PBEsol+DMFT run on Mn3PtFe4 (space group C2/m) finished: coefficient of the T-linear term in the electronic heat capacity = 69.064 mJ/(mol K²)
r2SCAN meta-GGA run on FeTiGe2 (space group P4/nmm) finished: E_above_hull = 35 meV/atom, cohesive energy Ec = 4.63 eV atom⁻¹, electronic density of states at the Fermi level N(EF) = 0.44 per eV per atom, bare electronic specific heat coefficient γ = 4.16 mJ/(mol K²), ρ = 6.92 g/cm^3
PET-MAD, harmonic, on a structure that the potential relaxed and DFT didn't run on Ba2SnO3 (space group P21/c) finished: MLIP ratio of the top to the bottom of the first phonon gap (1 if gapless) = 1.15, MLIP zero-point energy E_ZPE = 39.7 meV/atom, vibrational entropy at 298 K from a machine-learning potential = 194.4 J/(mol K)
r2SCAN meta-GGA run on Ce2CS (space group R-3m) finished: E_above_hull = 0.0 meV/atom, cohesive energy Ec = 5.98 eV atom⁻¹, electronic density of states at the Fermi level N(EF) = 1.09 per eV per atom, bare electronic specific heat coefficient γ = 10.32 mJ/(mol K²), ρ = 6.32 g/cm^3
r2SCAN meta-GGA run on Pd8NbMg2 (space group C2/m) finished: E_above_hull = 73 meV/atom, cohesive energy Ec = 4.35 eV atom⁻¹, electronic density of states at the Fermi level N(EF) = 0.56 per eV per atom, bare electronic specific heat coefficient γ = 14.6 mJ/(mol K²), ρ = 9.76 g/cm^3
r2SCAN meta-GGA run on Ru7TiO16 (space group Immm) finished: E_above_hull = 22 meV/atom, cohesive energy Ec = 5.36 eV atom⁻¹, electronic density of states at the Fermi level N(EF) = 0.31 per eV per atom, bare electronic specific heat coefficient γ = 17.5 mJ/(mol K²), ρ = 6.65 g/cm^3
r2SCAN meta-GGA run on KCr4O8 (space group I4/m) finished: E_above_hull = 0.0 meV/atom, cohesive energy Ec = 5.16 eV atom⁻¹, electronic density of states at the Fermi level N(EF) = 0.24 per eV per atom, bare electronic specific heat coefficient γ = 7.4 mJ/(mol K²), ρ = 4.47 g/cm^3
r2SCAN meta-GGA run on Sn3Y (space group Cmcm) finished: E_above_hull = 4 meV/atom, cohesive energy Ec = 3.95 eV atom⁻¹, electronic density of states at the Fermi level N(EF) = 0.33 per eV per atom, bare electronic specific heat coefficient γ = 3.08 mJ/(mol K²), ρ = 6.90 g/cm^3, SOC-corrected formation energy = -0.476 eV atom⁻¹; vs lab value: Sn3Y (Pm-3m): formation enthalpy = -209.2 kJ/mol (calorimetry)
r2SCAN meta-GGA run on Bi2CaF11 (space group Ibam) finished: E_above_hull = 60 meV/atom, cohesive energy Ec = 3.68 eV atom⁻¹, electronic density of states at the Fermi level N(EF) = 0.22 per eV per atom, bare electronic specific heat coefficient γ = 7.1 mJ/(mol K²), ρ = 5.01 g/cm^3, SOC-corrected formation energy = -2.431 eV atom⁻¹
r2SCAN meta-GGA run on cotunnite-type SrH2 (space group Pnma) finished: min. optical phonon freq. at Γ (imag. as negative) = 77.95 cm^-1, isotropically averaged linear thermal expansion coefficient (TEC) at room temperature = 15.38 ppm/°C, Grüneisen coefficient at a temperature of 300 K = 1.179, isobaric heat capacity at room temperature = 42.12 J/(mol K), entropy S at T = 298.15 K = 47.28 J/(mol K); vs lab value: heat capacity = 9.61 cal/(mol K) (298.15 K), standard entropy = 11.9 cal/(mol K) (298.15 K)
PBEsol+DMFT run on Ni3Si (space group Pm-3m) finished: coefficient of the T-linear term in the electronic heat capacity = 7.232 mJ/(mol K²)
r2SCAN+rVV10 run on NiRhSe4 (space group P2/m) finished: E_above_hull = 26 meV/atom, cohesive energy Ec = 4.00 eV atom⁻¹, electronic density of states at the Fermi level N(EF) = 0.31 per eV per atom, bare electronic specific heat coefficient γ = 4.44 mJ/(mol K²), ρ = 7.06 g/cm^3